compound & method & unit cell volume [Å³] \\
\hline
Sb2Te3 (R-3m, hexagonal axes, Z = 3, powder, XRD Rietveld refinement) & experiment & 480 \\
Cs2Sb (Pnma, 24 atoms per cell, diffraction) & experiment & 1110 \\
Mn3ZnC (perovskite, Pm-3m, Z = 1) & experiment & 61 \\
ZnCuAs (C1, F-43m, Z = 4) & experiment & 202 \\
Yb3GeO (Pnma, 20 atoms per cell, diffraction) & experiment & 429 \\
CdCl2 (CdCl2 type, R-3m, hexagonal axes, Z = 3) & experiment & 224 \\
Ti (P6/mmm, 3 atoms per cell, polycrystal, X-ray diffraction) & experiment & 52 \\
Cd2Sb2O7 (cubic, romeite type, Fd-3m, 88 atoms per cell) & experiment & 1060 \\
MgTi2O5 (alloy, Cmcm, Z = 4, single-crystal X-ray diffraction) & experiment & 364 \\
BaNaBi (P-62m, 9 atoms per cell, diffraction) & experiment & 325 \\
H4C4SNClO (P21/c, Z = 4, 173 K, diffraction) & experiment & 613 \\
Tm (hcp, P63/mmc, 2 atoms per cell, 298 K) & experiment & 61 \\
Ca3In (Fe3Al type (D0_3), Fm-3m, Z = 4) & experiment & 486 \\
NiCr2O4 (cubic, Fd-3m, 56 atoms per cell, X-ray diffraction) & experiment & 576 \\
La3Co2Sn7 (Cmmm, Z = 2, diffraction) & experiment & 583 \\
ScAg (Pm-3m, Z = 1, diffraction) & experiment & 40 \\